Simulation summary

| formula | space group | functional | result | lab value |
|---|---|---|---|---|
| cubic Cs2NaCmCl6 | #225 | r2SCAN+rVV10 shifted to the HSE06 gap | refractive index at long wavelengths 1.66; electronic permittivity 2.77; refractive index at 589 nm 1.68; Abbe number 50; onset of direct absorption at 1 per μm 6.39 eV; computed onset above band gap 0.16 eV | - |
| Rb2NaYCl6 | P21/c | r2SCAN+rVV10 shifted to the HSE06 gap | refractive index at long wavelengths 1.64; electronic permittivity 2.70; refractive index at 589 nm 1.66; birefringence at long wavelengths 0.003; birefringence at 589 nm 0.003; Abbe number 46 | - |
| chalcopyrite silver thiogallate | - | r2SCAN shifted to the HSE06 gap | refractive index at long wavelengths 2.43; electronic permittivity 5.90; refractive index at 589 nm 2.60; birefringence at long wavelengths 0.054; birefringence at 589 nm 0.031; onset of direct absorption at 1 per μm 2.39 eV | refractive index 2.4 (chalcopyrite), electronic permittivity 5.7 (optical reflectivity), size of the birefringence 0.054 (at 10600 nm) |
| BaZnTe2O7 | Ama2 | r2SCAN shifted to the HSE06 gap | refractive index at long wavelengths 1.96; electronic permittivity 3.86; refractive index at 589 nm 2.01; birefringence at long wavelengths 0.104; birefringence at 589 nm 0.119; Abbe number 29 | - |
| orthorhombic O10PbS3 | #60 | r2SCAN shifted to the HSE06 gap with spin–orbit coupling | refractive index at long wavelengths 1.72; electronic permittivity 2.94; refractive index at 589 nm 1.74; birefringence at long wavelengths 0.004; birefringence at 589 nm 0.004; Abbe number 50 | - |
| tetragonal ordered Ba0.25Ca0.75S | #123 | r2SCAN+rVV10 shifted to the HSE06 gap | refractive index at long wavelengths 2.13; electronic permittivity 4.54; refractive index at 589 nm 2.22; birefringence at long wavelengths 0.003; birefringence at 589 nm 0.005; Abbe number 17 | - |
| tetragonal Cl2Cs | #139 | r2SCAN+rVV10 shifted to the HSE06 gap | refractive index at long wavelengths 1.91; electronic permittivity 3.66; refractive index at 589 nm 2.10; birefringence at long wavelengths 0.896; birefringence at 589 nm 1.294; onset of direct absorption at 1 per μm 3.23 eV | - |
| Cu2MnO4 | I41/amd | r2SCAN+U shifted to the HSE06 gap | refractive index at long wavelengths 2.91; electronic permittivity 8.45; refractive index at 589 nm 4.63; birefringence at long wavelengths 0.992; birefringence at 589 nm 2.758; onset of direct absorption at 1 per μm 1.51 eV | - |
| triclinic C16H20MnN2O18 | #2 | r2SCAN+U+rVV10 shifted to the HSE06 gap | refractive index at long wavelengths 1.74; electronic permittivity 3.03; refractive index at 589 nm 1.87; birefringence at long wavelengths 0.313; birefringence at 589 nm 0.514; onset of direct absorption at 1 per μm 2.07 eV | - |
| monoclinic Ba2ClF7Zn2 | #11 | r2SCAN shifted to the HSE06 gap | refractive index at long wavelengths 1.59; electronic permittivity 2.54; refractive index at 589 nm 1.61; birefringence at long wavelengths 0.035; birefringence at 589 nm 0.037; Abbe number 70 | - |
| tetragonal Cl6Cs2CuI | #139 | r2SCAN+rVV10 shifted to the HSE06 gap | refractive index at long wavelengths 3.37; electronic permittivity 11.4; birefringence at long wavelengths 1.626; birefringence at 589 nm 2.268; onset of direct absorption at 1 per μm 0.80 eV; computed onset above band gap 0.07 eV | - |
| monoclinic LiPbRbSe2 | #12 | r2SCAN+rVV10 shifted to the HSE06 gap | refractive index at long wavelengths 2.32; electronic permittivity 5.38; refractive index at 589 nm 2.57; birefringence at long wavelengths 0.108; birefringence at 589 nm 0.256; onset of direct absorption at 1 per μm 2.22 eV | - |